Calculated properties

Formula  Space group  Method  Result  lab value
gamma-AlHO2  Cmc21  PBE0  calculated smallest direct band-gap energy E_g,dir 7.98 eV; ρ 3.10 g/cm³; formation energy ΔE_cp relative to the most competing phases -23 meV/atom  AlHO2 (diaspore, Pnma): density = 3.44 g/cm³ (298 K)
rhombohedral O6TeU  R-3  HSE06+D3  calculated smallest direct band-gap energy E_g,dir 3.57 eV; ρ 6.93 g/cm³; formation energy ΔE_cp relative to the most competing phases 34 meV/atom  -
rhombohedral NaO3Ta  R-3  HSE06 hybrid DFT  calculated smallest direct band-gap energy E_g,dir 6.40 eV  NaO3Ta (orthorhombic perovskite, Pnma): band gap = 4.0 eV
YScNb2N4  P-3m1  r2SCAN meta-GGA  calculated smallest direct band-gap energy E_g,dir 0.22 eV  -
orthorhombic CuS3TlZr  Cmcm  r2SCAN meta-GGA  calculated smallest direct band-gap energy E_g,dir 0.91 eV  -
cubic NbS4Tl3  I-43m  r²SCAN+rVV10  calculated smallest direct band-gap energy E_g,dir 2.60 eV  optical gap = 2.5 eV (optical transmittance edge)
orthorhombic LiMn2O4  Imma  r2SCAN meta-GGA  calculated smallest direct band-gap energy E_g,dir 0.68 eV  LiMn2O4 (Fd-3m): band gap = 1.2 eV
La2ZnO4  Cmce  HSE06 hybrid DFT  calculated smallest direct band-gap energy E_g,dir 3.28 eV  -
tetragonal Nb2O5Rb2S  P4mm  HSE06 hybrid DFT  calculated smallest direct band-gap energy E_g,dir 2.46 eV  -
tetragonal ClPbSeTl  P4/mmm  HSE06 hybrid DFT  calculated smallest direct band-gap energy E_g,dir 0.45 eV; calculated band gap in the presence of spin-orbit coupling 0.00 eV  -
orthorhombic F4In2OTi  Pnma  HSE06 hybrid DFT  calculated smallest direct band-gap energy E_g,dir 2.57 eV  -
monoclinic ClCoO3Sr2  P21/m  r²SCAN+U  calculated smallest direct band-gap energy E_g,dir 1.61 eV  -
NaSrTaS4  I-4  r²SCANh  calculated smallest direct band-gap energy E_g,dir 2.79 eV; ρ 3.73 g/cm³  -
tetragonal F4PdTl2  P4/mmm  HSE06 hybrid DFT  calculated smallest direct band-gap energy E_g,dir 3.81 eV  -
cubic H2Sr  Fm-3m  HSE06 hybrid DFT  calculated smallest direct band-gap energy E_g,dir 4.05 eV; calculated band gap in the presence of spin-orbit coupling 1.79 eV  -
orthorhombic AlF6Li2Rb  Immm  r2SCAN meta-GGA  calculated smallest direct band-gap energy E_g,dir 7.97 eV  -